compound  symmetry  system  functional  remark  result  experiment
AlAgCs2C6  Pmm2, #25  -  r2SCAN  -  net spin moment 0.00 μ_B/atom  -
spinel Rh2MgO4  -  -  PBEsol  without LO-TO splitting  highest optical phonon frequency at Γ 608 cm^-1  -
Ni7Pt2Al7  R-3m  -  PBE  -  volume per atom 12.7 A^3/atom  -
antiperovskite InTi3C  -  at the lattice parameters of Ti3AlC  r2SCAN  without LO-TO splitting  highest optical phonon frequency at Γ 691 cm^-1  -
Pd3Mg2Sr  P6/mmm, #191  -  r2SCAN  -  formation energy -0.61 eV atom⁻¹  -
B2N  I-4m2  -  r2SCAN  -  theoretical band gap 0.00 eV  -
HfZrCN  P4/mmm, #123  -  r2SCAN  -  ΘD (elastic) 631.2 K  -
Na5Si(PO4)3  R32  -  PBEsol  -  mass per unit volume 2.98 g cm⁻³  -
WMoPb2O8  I-4, #82  -  LDA  -  formation energy -2.17 eV atom⁻¹  -
Fe2OF4  C2/m, #12  -  r²SCAN+U fit to orders  -  paramagnetic Curie temperature θp by total-energy mapping of magnetic orders -912 K  -
Pb7S2Br10  Pm, #6  -  r²SCAN+rVV10  -  mass per unit volume 6.87 g cm⁻³; ΔE vs. competing phases 9 meV/atom; cohesive energy Ec 3.21 eV atom⁻¹  Pb7S2Br10 (hexagonal, P63/m): density = 6.77 g/cm³ (directly measured density)
rhombohedral CrCl3  -  sheet, 1L  LDA  -  cleaving energy 0.24 J m-2  -
cubic BaSnO3  Pm-3m  at 10 GPa  PW91  doubtful  hole effective mass mh* harmonically averaged over directions 0.969 m_e  -
ScCoBN  P4/nmm  -  r2SCAN  the magnetic order is undecided  net spin moment 0.02 μ_B/atom  -
CaTlF3  Pm-3m, #221  -  r2SCAN  -  modulus of rigidity (Hill average) 26.85 GPa; Young's modulus (Voigt–Reuss–Hill average) 69.94 GPa; c11 125.1 GPa; c12 25.92 GPa; c44 17.36 GPa  -
Pb6Te5I2  P-1  -  r²SCAN+rVV10  -  mass per unit volume 7.36 g cm⁻³; ΔE vs. competing phases 31 meV/atom; cohesive energy Ec 3.13 eV atom⁻¹  -
InSr2Ge  Amm2, #38  -  r²SCAN+rVV10  -  volume per atom 32.0 A^3/atom  -
Mo3K2O10  C2/c, #15  -  r2SCAN  -  mass per unit volume 3.58 g cm⁻³; ΔE vs. competing phases -2 meV/atom; cohesive energy Ec 5.34 eV atom⁻¹  density = 3.64 g/cm³ (single crystal, X-ray density, X-ray diffraction)
Tl3CsF4  Pmc2_1, #26  -  r2SCAN  -  theoretical min. direct gap 3.71 eV  -
PdRb2Br4  P4/mmm, #123  -  PBE  -  volume per atom 39.7 A^3/atom  -
BeRh3Pa  Pm-3m, #221  (211) surface plane, alt. termination  r2SCAN  -  surface energy σ 1.66 J m-2  -
CsInTe2  I-4m2  -  r2SCAN  -  net spin moment 0.00 μ_B/atom  -
In2CuAu  P-3m1, #164  -  PET-MAD-S 1.6 (machine-learned potential)  -  formation energy -0.14 eV atom⁻¹  -
bcc Na  -  -  PBEsol  -  average DOS within approximately ±0.2 eV of the Fermi level 0.456 states/eV per atom; Fermi-surface average of vF 10.68 10⁵ m/s; modulus of rigidity (Hill average) 2.76 GPa; Young's modulus (Voigt–Reuss–Hill average) 7.43 GPa; c11 8.86 GPa; c12 7.53 GPa  shear modulus = 2.53 GPa (bcc, 298 K), Young's modulus = 6.8 GPa (bcc, 298 K), C11 = 7.3 GPa (300 K), C12 = 6.1 GPa (bcc, single crystal, 298 K)
NaPCO  R3m  -  SevenNet-0 (machine-learned potential)  doubtful: the cell is unstable against strain in DFT  c11 12.04 GPa; c12 19.57 GPa; c13 5.91 GPa; c33 17.28 GPa; c44 0.72 GPa  -
Th16As2O29  I-42m, #121  nonmagnetic calculation  r2SCAN  -  volume per atom 16.0 A^3/atom  -
12R-FeBaO3  R-3m, #166  -  r²SCAN+U  -  volume per atom 13.1 A^3/atom  FeBaO3 (R3m): volume = 13.08 Å³/atom (293 K, diffraction)
Pr3LiNa2Cl12  P3, #143  temperature: 300  self-consistent phonons (a learned potential corrected by r²SCAN+rVV10, on DFT's structure as the potential relaxed it when warm)  -  minimum static SCPH frequency in the supercell at 300 K with a machine-learned potential corrected to r2SCAN 34 cm^-1; static-limit frequency of the lowest-lying mode that doubles the unit cell, from SCPH at 300 K with a machine-learned potential corrected to the r2SCAN level 34 cm^-1; static frequency of the lowest-lying zone-centre optic mode at 300 K by SCPH with an interatomic potential corrected to the r2SCAN level 46 cm^-1; static ω of the lowest optical phonon at Γ (if polar, T = 300 K, SCPH, r²SCAN-corrected ML potential) 46 cm^-1; anharmonicity score σ^A at 300 K from SCPH using an r2SCAN+rVV10-corrected MLIP 0.38; vibrational free energy at 300 K from SCPH with an r2SCAN-corrected potential -27.3 meV/atom  -
TiAlKO4  Pna2_1, #33  -  r2SCAN  -  mass per unit volume 2.65 g cm⁻³; ΔE vs. competing phases 21 meV/atom; cohesive energy Ec 5.97 eV atom⁻¹  -
K2RbP  Fm-3m, #225  -  r²SCAN+rVV10  -  formation energy -0.34 eV atom⁻¹  -
Cr6InTl3Rb2O24  C2/m, #12  -  r²SCAN+rVV10  -  mass per unit volume 4.56 g cm⁻³; cohesive energy Ec 4.57 eV atom⁻¹  -
CsCl-type RhY  -  -  PBEsol  -  volume per atom 19.3 A^3/atom  volume = 19.77 Å³/atom (diffraction)